First-principles data

We ran r²SCAN+rVV10 on Ca5 Sr3 Te8 (#166) (at 300 K) and found that its median phonon MFP for thermal transport is 37 nm, its median group velocity of heat-carrying phonons is 1.9 km s⁻¹ and its thermal-conductivity-weighted median phonon lifetime is 19 ps. When Sr3LaRhO6 (R-3c) is calculated with HSE, the calculated E$_g$^dir is 3.81 eV and the calculated band gap with SOC is 3.75 eV. We ran r²SCAN+rVV10 on Ag1 Cl4 Fr5 (#139) and found that its energy above the ground-state hull is 102 meV per atom, its mass density is 4.98 g cm⁻³ and its ΔH$_f$ (incl. SOC) is -1.713 eV atom⁻¹. When Ag1 Ba2 (#139) is calculated with HSE, the softest optical mode frequency at q = 0 (negative if unstable) is 50.06 1/cm. We ran r²SCAN on Ag2 Hg2 P2 S3 Se5 (#1) and found that its enthalpy of formation is -0.23 eV atom⁻¹. We ran rev-vdW-DF2 on S2 Te4 Ti2 W1 (#156) and found that its cell volume per atom is 23.9 Å³/atom. When Fe2 Mg4 Rh8 Ti1 Zr1 (#139) is calculated with GGA-PBEsol, the magnetic moment per atom is 0.53 μ_B/atom. We ran LDA+SOC on Ir1 Pd3 (#139) and found that its electronic density of states near the Fermi level (within about 0.2 eV) is 1.468 states/eV per atom and its Fermi velocity averaged over the Fermi surface is 2.298 10⁵ m/s. We ran r²SCAN on Ni2 Si2 Zr1 (#139) and found that its Ni NQCC (absolute value) is 1.72 MHz, its highest NQR transition frequency for Ni is 0.860 MHz, its V$_{zz}$(Si) is 1.18 ×10²¹ V/m² and its EFG asymmetry parameter η at the Si site is 0.00. When the GaSb(001)/YCu$_2$ interface is calculated with r²SCAN, the interfacial energy is -0.68 J/m². When Al1 Mg1 O4 Sc1 (#160) is calculated with a learned potential, quasi-harmonic to first order, on a structure that the potential relaxed and DFT didn't, the average linear thermal expansion coefficient at 300 K (machine-learning potential) is 5.5 10⁻⁶/K, the mean α$_L$ (ML potential, 300–1000 K) is 7.4 10⁻⁶/K, the thermodynamic Grüneisen parameter at 300 K computed with a machine-learned interatomic potential is 1.10, the thermal pressure coefficient at 300 K from a machine-learning potential is 2.95 MPa/K, the lattice thermal expansion coefficient (1/a)(da/dT) at 300 K with an ML potential is 6.2 10⁻⁶/K and the MLIP-predicted axial thermal expansion coefficient α$_b$ at 300 K is 6.2 10⁻⁶/K. Experimentally, Al1 Mg1 O4 Sc1 (hexagonal, R-3m) has a linear thermal expansion coefficient of 6.2 10⁻⁶/K (along a) and a linear thermal expansion coefficient of 6.2 10⁻⁶/K (in the basal plane). When As2 O8 Sc1 Y1 (#119) is calculated with r²SCAN, the mean net atomic charge of Y from Bader analysis is 2.32 e, the mean net atomic charge of Sc from Bader analysis is 2.22 e, the mean net atomic charge of As from Bader analysis is 2.84 e and the mean net atomic charge of O from Bader analysis is -1.28 e. When Ba2La2O2S3 (C2/m) is calculated with r²SCAN, the mean nearest-neighbour (NN) distance of sulfur for a coordination number of 5 is 3.131 Å. We ran r²SCAN on Ga2 Mo1 O6 (#136) (remark: without LO-TO splitting) and found that its ω$_{max}$(Γ) is 842 1/cm. We ran r²SCAN+rVV10 shifted to the HSE06 gap on Al1 Ba2 In1 Te5 (#36) and found that its n(0) is 2.80, its ε$_∞$ is 7.87, its refractive index at 589 nm is 3.11, its zero-frequency electronic birefringence Δn(0) is 0.128, its double refraction for 589 nm light is 0.400 and its optical absorption edge at 1 μm⁻¹ (direct transitions only) is 1.57 eV. When O2 Sr1 (#63) (-1% uniaxial strain along [100]) is calculated with B3LYP, the calculated energy gap is 4.71 eV. We ran r²SCAN on B1 Ta1 (#63) and found that its compression modulus is 301 GPa. In experiments on it, the bulk modulus is 302 GPa (compression measurement). We ran RS-DDH on S replacing O (site 6 of 6) in O9 Pb3 Sn1 Ti2 (#25) (1 in 18) and found that its calculated largest eigenvalue gap in the neighborhood of the Fermi level is 2.606 eV and its calculated occupied-unoccupied gap is 2.606 eV. When CdZnO2 (Cm) is calculated with r²SCAN shifted to the HSE06 gap, the n(0) is 2.22, the ε$_∞$ is 4.91, the refractive index at 589 nm is 2.37, the zero-frequency electronic birefringence Δn(0) is 0.024, the double refraction for 589 nm light is 0.178 and the optical absorption edge at 1 μm⁻¹ (direct transitions only) is 1.52 eV. When Cd replacing Rb in rock-salt RbH (#225) is calculated with HSE, the (−/+) level relative to the valence band maximum is 2.85 eV and the (−/+) level's depth below the conduction band minimum is 1.05 eV. When Sr2Ca3Mg3 (Immm) is calculated with r²SCAN, the cell volume per atom is 37.1 Å³/atom. We ran r²SCAN on Mn6Rh5Pd (Cmmm) and found that its maximum spin moment within an atomic sphere is 3.99 Bohr magnetons and its stabilization energy of the best altermagnetic state over the best competing magnetic state is -54 meV per magnetic atom. When the (001) facet of scheelite-type YAsO$_4$ (#88) is calculated with r²SCAN+rVV10, the E$_{vac}$ − E$_{VBM}$ is 7.70 eV. When ZrNiPd2 (P4/mmm) is calculated with r²SCAN, the electron occupation of the 4d subshell per zirconium atom is 2.9, the occupied Zr 4d band center relative to the Fermi level is -4.05 eV, the electron occupation of the 3d subshell per nickel atom is 8.9, the occupied Ni 3d band center relative to the Fermi level is -2.45 eV, the electron occupation of the 4d subshell per palladium atom is 9.2 and the occupied Pd 4d band center relative to the Fermi level is -4.55 eV. We ran r²SCAN on the (101) facet of Ge2 W1 (#139) (terminated by Ge over W) and found that its Δz of surface Ge (positive away from the slab center) is -0.03 Å. When Hf1 Se1 Si1 (#129) is calculated with PET-OMAD-S (machine-learned potential), the compression modulus is 115 GPa. We ran r²SCAN+rVV10 on As4 In2 Sr3 (#58) and found that its electron effective mass is 0.11 m_e. We ran HSE on V2Mn3 (I4/mmm) (remark: doubtful: a missing or small moment may come from starting with too little spin, or none) and found that its electronic density of states near the Fermi level (within about 0.2 eV) is 0.478 states/eV per atom. We ran r²SCAN + spin-orbit coupling on p-type conduction in Cu2 S2 Se2 Si1 Zn1 (#5) and found that its absolute Seebeck coefficient S(T = 600 K) at doping level N = 1e+18 cm⁻³ is 698 uV/K, its absolute Seebeck coefficient S(T = 600 K) at doping level N = 1e+19 cm⁻³ is 500 uV/K, its absolute Seebeck coefficient S(T = 600 K) at doping level N = 1e+20 cm⁻³ is 309 uV/K and its absolute Seebeck coefficient S(T = 600 K) at doping level N = 1e+21 cm⁻³ is 154 uV/K. We ran r²SCAN+rVV10 on Ba3 S4 Sr1 (#65) and found that its enthalpy of formation is -2.44 eV atom⁻¹. When Co2 Ge1 (#62) is calculated with r²SCAN, the electronic DOS at the Fermi energy is 0.58 per eV per atom. When F8 Ge2 Mo1 (#2) is calculated with r²SCAN+U+rVV10, the calculated E$_g$^dir is 1.92 eV.